First-principles data

## Ag₂HgSiSe₂S₂ (C2, monoclinic)
r2SCAN results
vibrational entropy S_vib at T = 50 K: 77.6 J/(mol K)
vibrational entropy S_vib at T = 100 K: 151.2 J/(mol K)
vibrational entropy S_vib at T = 200 K: 255.2 J/(mol K)
vibrational entropy S_vib at T = 298 K: 326.4 J/(mol K)
vibrational entropy S_vib at T = 600 K: 460.0 J/(mol K)
vibrational entropy S_vib at T = 1000 K: 560.0 J/(mol K)

## CaAgSi₂ (Cmcm, orthorhombic)
a learned potential, harmonic, at constant volume, on a structure that the potential relaxed and DFT didn't results
harmonic heat capacity at 298 K by a learned potential: 91.2 J/(mol K)

## NaEuGeO4 (Pnma)
r2SCAN results
vibrational entropy S_vib at T = 50 K: 11.2 J/(mol K)
vibrational entropy S_vib at T = 100 K: 42.0 J/(mol K)
vibrational entropy S_vib at T = 200 K: 104.3 J/(mol K)
vibrational entropy S_vib at T = 298 K: 154.7 J/(mol K)
vibrational entropy S_vib at T = 600 K: 261.1 J/(mol K)
vibrational entropy S_vib at T = 1000 K: 346.5 J/(mol K)

## Pd7AuSb2 (I4/mmm)
r2SCAN results
E_above_hull: 71 meV atom⁻¹
cohesion energy: 4.02 eV atom⁻¹
DOS at the Fermi level: 0.35 per eV per atom
Sommerfeld constant without mass enhancement: 8.3 mJ/(mol K²)
theoretical density: 11.11 g/cc
formation enthalpy with spin-orbit coupling: -0.290 eV atom⁻¹

## Zr₂FeCu (P4/mmm, tetragonal)
r2SCAN results
E_above_hull: 88 meV atom⁻¹
cohesion energy: 5.06 eV atom⁻¹
DOS at the Fermi level: 0.82 per eV per atom
Sommerfeld constant without mass enhancement: 7.76 mJ/(mol K²)
theoretical density: 7.39 g/cc

## Co₆AlGa (P4/mmm, tetragonal), biaxially strained by +0.75% in the (110) plane
PBEsol+DMFT results
Sommerfeld coefficient: 97.68 mJ/(mol K²)

## YB₂C₂ (P4/mbm, tetragonal)
r2SCAN results
SC gap: 0.41 meV
relative spread of the superconducting gap: 31 %
London penetration depth λ_L: 46 nm
SC coherence length (ξ): 260 nm
electronic specific heat coefficient γ including electron-phonon enhancement: 3.2 mJ/(K² mol of formula units)
sum of the spin-up and spin-down DOS at the Fermi energy: 0.18 per eV per atom
lab value: Sommerfeld coefficient = 3.15 mJ/(mol K²) (below 1.6 K, by heat capacity, on a textured polycrystal)

## ScBiAl₂O₆ (R3, rhombohedral)
PBEsol results
orientationally averaged electronic relative permittivity ε_r,∞: 5.341
mean linear thermal expansivity at 300 K: 6.293 ppm/°C
Gruneisen gamma at 300 K: 1.038
molar heat capacity at constant pressure and 300 K: 187.2 J/(mol K)
S(298.15 K): 170.1 J/(mol K)
zero-frequency electronic refractive index (directional average): 2.311

## Hf2MnSi2 (C2/m)
r2SCAN results
E_above_hull: 42 meV atom⁻¹
cohesion energy: 5.79 eV atom⁻¹
DOS at the Fermi level: 0.53 per eV per atom
Sommerfeld constant without mass enhancement: 6.25 mJ/(mol K²)
theoretical density: 9.64 g/cc
formation enthalpy with spin-orbit coupling: -0.737 eV atom⁻¹

## TiCrPd₁₄ (P4/mmm, tetragonal)
r2SCAN results
E_above_hull: 17 meV atom⁻¹
cohesion energy: 4.32 eV atom⁻¹
DOS at the Fermi level: 1.12 per eV per atom
Sommerfeld constant without mass enhancement: 42.2 mJ/(mol K²)
theoretical density: 11.12 g/cc

## Ca₂ZrSnO₆ (R3, rhombohedral)
r2SCAN results
vibrational entropy S_vib at T = 50 K: 8 J/(mol K)
vibrational entropy S_vib at T = 100 K: 42 J/(mol K)
vibrational entropy S_vib at T = 200 K: 125 J/(mol K)
vibrational entropy S_vib at T = 298 K: 197 J/(mol K)
vibrational entropy S_vib at T = 600 K: 350 J/(mol K)
vibrational entropy S_vib at T = 1000 K: 472 J/(mol K)

## CaZnO₂ (Pna2₁, orthorhombic)
r2SCAN results
vibrational entropy S_vib at T = 50 K: 7.6 J/(mol K)
vibrational entropy S_vib at T = 100 K: 24.8 J/(mol K)
vibrational entropy S_vib at T = 200 K: 60.4 J/(mol K)
vibrational entropy S_vib at T = 298 K: 90.4 J/(mol K)
vibrational entropy S_vib at T = 600 K: 152.8 J/(mol K)
vibrational entropy S_vib at T = 1000 K: 202.0 J/(mol K)